formula; space group; system; measured; theory; result
C13H11Cl2N3O3; P21; -; -; r²SCAN+rVV10; hole mass (along a) 1.9 m_e
PbFe(BO3)2; R-3; -; -; r²SCAN+U; "elastic constant (C11) 280 GPa; elastic constant (C12) 103 GPa; elastic constant (C13) 88.9 GPa; elastic constant (C33) 154 GPa; elastic constant (C44) 57.9 GPa; elastic constant (C14) 18.4 GPa"
(100) NiAl2 surface; C2/m; 6.4 Å thick layer; -; DFT-PBEsol; calculated band gap 0.00 eV
W0.938Cr0.062Te2; P63/mmc; statistically disordered mixed crystal; -; hybrid DFT (HSE06); calculated band gap 0.65 eV
SrSbF5; Pbcm; (010) surface, ending in 2 F over Sb, from the bulk band edges; -; hybrid DFT (HSE06); surface electron affinity 1.73 eV
Ba2ScGaTe5; Cmc21; -; -; r²SCAN+rVV10; "field gradient Vzz (Sc) 0.85 ×10²¹ V/m²; field gradient's asymmetry (Sc) 0.80; quadrupole coupling size (Sc) 4.52 MHz; highest NQR line (Sc) 0.902 MHz; field gradient Vzz (Ga) -3.89 ×10²¹ V/m²; field gradient's asymmetry (Ga) 0.62"
Li5CmO5; C2/m; -; -; DFT (r2SCAN); "resistivity times mean free path along worst axis 308 ×10⁻¹⁶ Ω m²; spin polarisation of current 100 %"
hexagonal iron monogermanide; -; (10-10)-plane biaxial strain: +1.5%; unstrained FeGe (hexagonal kagome (CoSn type), P6/mmm): band gap 0 eV (metallic, no gap); DFT-PBEsol; calculated band gap 0.00 eV